Task: estimate the DFT (r2SCAN) result for RuAl in Pm-3m (on the lattice of CoAl).
Answer: D(E) averaged from about 0.2 eV below to about 0.2 eV above E$_{F}$ 0.600 states/eV per atom and average Fermi velocity 6.994 10⁵ m/s

Q: What does r²SCAN+rVV10 give for Bi2I3Cl3 in Fdd2?
A: The ρ is 4.98 g/cm³, the energy above the convex hull of competing phases is 25 meV/atom and the E$_{coh}$ per atom is 2.52 eV per atom.

Task: estimate the r²SCAN+rVV10 result for BaSbO$_{5}$H$_{3}$ in P$\bar{1}$, triclinic.
Answer: modulus of rigidity (G) 28 GPa and modulus of elasticity in tension 72 GPa

Task: estimate the r²SCAN+D3 result for ZrI2 in R-3.
Answer: heat of formation -0.97 eV per atom
As measured, ZrI2 (phase not stated) has a formation enthalpy of -259 kJ/mol (298 K).

Task: estimate the DFT (PBEsol) result for Co(111) in Fm$\bar{3}$m, cubic (slab thickness = 18.3 Å).
Answer: D(E) averaged from about 0.2 eV below to about 0.2 eV above E$_{F}$ 1.076 states/eV per atom, spin polarisation near the Fermi level -71.52 % and largest local magnetic moment (spin contribution) 1.817 Bohr magnetons

Q: What does DFT (PBE) give for CdCu3S3Se in Amm2 (remark: without LO-TO splitting)?
A: The highest Γ-point phonon frequency is 291 cm⁻¹.

Task: estimate the DFT (r2SCAN) result for AlPdTh in P$\bar{6}$2m, hexagonal.
Answer: phonon-limited resistivity at 300 K along the most conductive direction (r2SCAN) 29.16 μΩ cm

Q: What does r²SCAN+rVV10 give for GaEuCl$_{3}$ in Cmcm, orthorhombic (remark: the magnetic order is undecided)?
A: The net spin moment is 1.40 μ_B/atom.

Task: estimate the PET-OMAD-S (machine-learned potential) result for rock-salt LaS (+1% equibiaxial strain in (001)).
Answer: average volume per atom 25.0 A^3/atom
Measurements on unstrained LaS (Fm-3m) find a volume of 25.08 Å³/atom (diffraction).

Q: What does DFT (r2SCAN) give for NbO$_{2}$F in Imma, orthorhombic?
A: The theoretical Kane energy parameter of the lowest vertical band-to-band transition is 0.00 eV.

Task: estimate the r²SCAN, for the best-conducting or the mean polarisation result for Ti$_{2}$Pb$_{3}$Br$_{4}$ in P$\bar{3}$m1, trigonal.
Answer: lowest plasmon excitation energy (polarization-averaged or polarized along the best-conducting direction) 4.43 eV

Task: estimate the G0W0 with spin-orbit coupling result for Ba2InTaO6 in Fm-3m.
Answer: theoretical bandgap 6.34 eV

Q: What does hybrid DFT (HSE06) give for Al$_{2}$Re$_{3}$MoB$_{4}$ in Amm2, orthorhombic?
A: The average volume per atom is 10.4 A^3/atom.

Q: What does r²SCAN+D4 give for NeAs$_{2}$ in P6$_{3}$/mmc, hexagonal?
A: The minimum energy spacing between the highest and second-highest valence bands near the band edge is 0.00 eV, the smallest principal effective mass of holes is 0.27 m0, the separation ΔE between the top valence band and the next lower band at the hole band edge is 0.00 eV and the mean in-plane effective mass of electrons m$_{e}$* is 0.23 m0.

Task: estimate the isotropic Eliashberg theory in PBEsol result for Sn$_{7}$Hg in P6/mmm, hexagonal.
Answer: T$_{c}$ (isotropic Migdal–Eliashberg) 3.5 K

Task: estimate the DFT (r2SCAN) result for Cu$_{8}$Li$_{15}$As$_{6}$ in R$\bar{3}$m, rhombohedral (wavelength: 633, thickness: 10).
Answer: lowest principal plasma energy 1.35 eV, median-to-maximum ratio of the plasma frequencies along the three principal axes 1, 633 nm reflectivity 48 %, LSPR quality factor −ε′/ε″ (λ = 633 nm) 0.00, L* value 71 and a* 5